Calculated properties

Calculations on BiGdO18PV5 [P1] with r2SCAN yield a heat of formation of -2.5 eV/atom.

Calculations on CrB-type GeSr [Cmcm] with r2SCAN+rVV10 yield a heat of formation of -0.7 eV/atom.

With r2SCAN, we obtain for Ir4As4Te3Se [R3] a heat of formation of -0.5 eV/atom.

With PET-MAD-S 1.6 (machine-learned potential), we obtain for AgAu4Ba2Cd2Zn [C222] a heat of formation of -0.5 eV/atom.

Calculations on Mo4Ti5Zn [P4/mmm] with r2SCAN yield a heat of formation of -0.1 eV/atom.

Calculations on Bi3Se4 [R-3m] with rev-vdW-DF2 yield a heat of formation of -0.3 eV/atom. Experimentally, it has a formation enthalpy of -204.5 kJ/mol (powder, 298 K, EMF of concentration cells).

With r2SCAN, we obtain for Ti2AuO [P63/mmc] a heat of formation of -1.5 eV/atom.

Calculations on AuNiS2 [P2/c] with HSE06 yield a heat of formation of -0.2 eV/atom.

With r2SCAN, we obtain for Sc3S2 [R-3m] a heat of formation of -1.7 eV/atom.

Calculations on H2Mg3NaO12P3 [C2/c] with r2SCAN yield a heat of formation of -2.5 eV/atom.

Calculations on Ge2Ho2O7 pyrochlore with r2SCAN yield a heat of formation of -2.9 eV/atom.

With r2SCAN+rVV10, we obtain for Ba2LaNpS6 [P21/c] a heat of formation of -2.1 eV/atom.

Calculations on C10H7Sb3 [P-1] with LDA (remark: doubtful: it includes the strain energy of another functional's geometry) yield a heat of formation of 0.4 eV/atom.

With r2SCAN, we obtain for As4Co4Cs [Cmmm] a heat of formation of -0.3 eV/atom.

Calculations on BFe [Cmcm] with r2SCAN yield a heat of formation of -0.3 eV/atom. Experimentally, BFe (orthorhombic, Pnma) has a formation enthalpy of -71.2 kJ/mol.

Calculations on BaF6KLa [P3] with PBEsol+D3(BJ) (remark: doubtful) yield a heat of formation of -4.0 eV/atom.